We ran optB88-vdW on a two-dimensional crystal of C (space group R-3m) (1 ML) and found that its cleavage energy is 0.42 J m-2. We ran PBE+D3(BJ) on a two-dimensional crystal of GaIn5Se6 (space group Cm) (1 ML) and found that its cleavage energy is 0.30 J m-2. In the lab, LiMnO2 (Pmmn) shows a volume of 9.26 Å³/atom (diffraction). When LiMnO2 (space group Pmma) is calculated with r2SCAN+U, the atomic volume is 8.9 Å3/atom. We ran SevenNet-0 (machine-learned potential) on TiHfCO (space group P4/mmm) (remark: without LO-TO splitting) and found that its highest Γ-point phonon frequency is 490 cm-1. We ran r2SCAN+rVV10 on MoO6U(100) surface (space group P-1) and found that its surface semilocal ionization energy is 8.88 eV and its surface χ (semilocal DFT) is 7.31 eV. When Ba2AcNbO6 (space group Fm-3m) is calculated with r2SCAN meta-GGA, the magnetic moment per atom is 0.00 μB per atom. When Pt2Ni2GeSi (space group P-6m2) is calculated with MACE-MPA-0 (machine-learned potential) (remark: without LO-TO splitting), the highest Γ-point phonon frequency is 295 cm-1. We ran HSE06 hybrid DFT on MgTe2Zn (space group P-4m2) (+1% (001) biaxial strain, out-of-plane dimension fixed) and found that its calculated band gap Eg is 2.42 eV.